First-principles data

Within r2SCAN meta-GGA, Ca4Au3Si (space group Pmm2) is found to have an E_form of -0.7 eV atom⁻¹. Within HSE12s+SOC, YLiGa (space group C2/m, monoclinic) is found to have a calculated electronic band gap of 0.0 eV. Within r2SCAN+rVV10, amorphous Si₀.₅₆Ti₀.₂₁Ca₀.₁₃B₀.₁O₁.₈₂ (remark: a learned potential made the glass; this method failed its lab check; its conductivities tend to be low) is found to have an AF thermal conductivity at 300 K of 0.799 W/m-K and a thermal diffusivity κ/(ρc) at 300 K of 0.423 mm²/s. Within r2SCAN+rVV10, Cr2SeSCl2 (space group Pmm2) is found to have a magnetization M of 1.0 Bohr magnetons per atom. Within HSE06 hybrid DFT, Tc₂O₃Cl₄ (space group C2/m, monoclinic) is found to have a calculated electronic band gap of 0.0 eV. Within r2SCAN meta-GGA, Si₇C (space group P4̄3m, cubic) is found to have an averaged Si self-IFC of 239 N/m and an averaged C self-IFC of 216 N/m. Within r2SCAN+rVV10, SiO₂(101̄0) (P3₂21) on Li₂O(111) (Fm3̄m) is found to have a shortest interatomic distance across the interface of 1.61 Å. Within r2SCAN meta-GGA, PZT 25/75 (space group I4mm, tetragonal) is found to have a highest infrared-active longitudinal optical mode frequency of 835 1/cm. Within r2SCAN+rVV10 shifted to the HSE06 gap, Cs₃Pm₂TmTe₆ (space group C2/m, monoclinic) is found to have a refractive index at 589 nm normal to the ab plane of 2.63, a b-axis refractive index at 589 nm of 2.86 and a refractive index at 589 nm for light polarized along a of 2.86. A neutral vacancy on the Mn sublattice (VMn) in MnFeGa (space group Pnma, orthorhombic) (Mn-rich) was studied in r2SCAN meta-GGA, where its formation energy E_f equals 1.6 eV. A neutral vacancy on the B sublattice (v_B) in CrB-type vanadium monoboride (B-rich) was studied in r2SCAN meta-GGA, where its formation energy E_f equals 3.3 eV. Zn₂(O₂)F₄ (space group C2/m, monoclinic) was studied in HSE06 hybrid DFT, where its calculated minimum direct band gap equals 4.80 eV. La4SiSb2 (space group I-42d) was studied in r2SCAN+rVV10, where its average volume per atom equals 31 Å³/atom. Within PET-OMat-S (machine-learned potential), HfPd₆Cd (space group P4/mmm, tetragonal) (on the lattice of HfPd6In) is found to have a minimum optical phonon frequency ω_min at the Γ point (imaginary modes negative) of 88.40 1/cm. Within r2SCAN meta-GGA, MnPt2 (space group I41/amd) is found to have a (ρλ)_max (worst transport axis) of 55.3 ×10⁻¹⁶ Ω m². Within rev-vdW-DF2, ZnAs₂Te (space group R3m, rhombohedral) is found to have an average volume per atom of 25 Å³/atom. Within r2SCAN meta-GGA, La₃Ni₃Ga (space group Cmcm, orthorhombic) is found to have a (ρλ)_max (worst transport axis) of 24.1 ×10⁻¹⁶ Ω m². Within SevenNet-l3i5 (machine-learned potential), 4H-germanium (space group P6₃/mmc, hexagonal) is found to have an average volume per atom of 24 Å³/atom. Experimentally, Ge (Fd-3m) has a volume of 22.64 Å³/atom (298 K, diffraction). Within HSE06 hybrid DFT, TaCu₂Al (space group P4mm, tetragonal) is found to have a D(E) averaged from about 0.2 eV below to about 0.2 eV above EF of 0.324 states/eV per atom and a ⟨vF⟩ of 6.965 10⁵ m/s. Within r2SCAN+rVV10, CsNdCdTe3 (space group Cmcm) is found to have a shear elastic modulus of 13 GPa and a modulus of elasticity in tension of 32 GPa. thortveitite-type indium disilicate was studied in r2SCAN meta-GGA, where its C11 equals 295 GPa, its C12 equals 112 GPa, its C13 equals 131 GPa, its C22 equals 237 GPa, its C23 equals 144 GPa and its C33 equals 251 GPa. Within r2SCAN meta-GGA, Hf3Mn2Au (space group P4/mmm) is found to have a logarithmic volume derivative of the magnetic moment of 1.82 and a modulus of hydrostatic compression of 87.8 GPa. Within r2SCAN + spin-orbit coupling, holes in Sr3Al2Ge4 (space group C2/m) (remark: The undoped crystal's own electrons and holes change the coefficient by 10 μV/K or more up to 10¹⁹ per cm³ at 300 K, up to 10²⁰ at 600 K and up to 10²⁰ at 900 K, and the second set's often at heavier doping and lower temperature too. Those values, of which some even have their sign reversed, hang on the overlap, and on giving electrons and holes the same relaxation time. r2SCAN can close a real gap. HSE06 gives these bands no gap) is found to have a peak relaxation-time-normalized power factor at 900 K with S at least 100 μV K⁻¹ in absolute value of 29 ×10¹⁰ W/(m K² s). La3Cr2CmV2O12 (space group Pmm2) was studied in r2SCAN+U, where its E_form equals -3.2 eV atom⁻¹. Within r2SCAN+rVV10, the (110) face of Ga₈SbAs₇ (space group F4̄3m, cubic) is found to have a surface energy of 0.8 J m⁻². Zn0.9375Mg0.0625S0.3125Se0.6875/Ge on GaAs(110) was studied in HSE06 + spin-orbit coupling, where its valence band discontinuity ΔEv (positive if higher in Zn₀.₉₃₇₅Mg₀.₀₆₂₅S₀.₃₁₂₅Se₀.₆₈₇₅) equals -1.712 eV, its calculated Eg(Zn₀.₉₃₇₅Mg₀.₀₆₂₅S₀.₃₁₂₅Se₀.₆₈₇₅) equals 2.463 eV and its calculated Eg(Ge) equals 0.711 eV. MgHfSiO5 (space group Cc) was studied in r2SCAN+D3(BJ)-ATM, where its minimum optical phonon frequency ω_min at the Γ point (imaginary modes negative) equals 88.91 1/cm, its relative permittivity εr (electronic contribution, averaged over directions) equals 3.185 and its zero-frequency electronic refractive index (directional average) equals 1.785. Zr₃CSbN (space group P3̄m1, trigonal) was studied in r2SCAN meta-GGA, where its electron occupation of the 4d subshell per zirconium atom equals 2.8, its Zr 4d-band center vs. EF (occupied states) equals -3.28 eV, its electron occupation of the 2p subshell per carbon atom equals 3.3, its C 2p-band center vs. EF (occupied states) equals -3.31 eV, its electron occupation of the 5s subshell per antimony atom equals 1.6 and its Sb 5s-band center vs. EF (occupied states) equals -10.15 eV. MgNi₂O₄ (space group Cmcm, orthorhombic) was studied in r2SCAN+U, where its (ρλ)_max (worst transport axis) equals 74.6 ×10⁻¹⁶ Ω m² and its degree of transport spin polarisation equals 100 %. YScMg₂ (space group P4/mmm, tetragonal) was studied in r2SCAN meta-GGA, where its principal EFG component Vzz at the Y site equals -0.83 ×10²¹ V/m², its electric field gradient asymmetry η at the yttrium nucleus equals 0.00, its principal EFG component Vzz at the Sc site equals 0.60 ×10²¹ V/m², its electric field gradient asymmetry η at the scandium nucleus equals 0.00, its magnitude of CQ(Sc) equals 3.21 MHz and its max. NQR freq. (Sc) equals 0.687 MHz. Within r2SCAN meta-GGA, the (100) surface of GdRh2 (space group Fd-3m) (ending in half a plane of Rh over Gd) is found to have a surface energy of 1.9 J m⁻². Within HSE03+SOC, NaBiTi2O6 (space group R3) (on the lattice of NaBiHf2O6) (remark: doubtful) is found to have a minimum optical phonon frequency ω_min at the Γ point (imaginary modes negative) of -28.13 1/cm.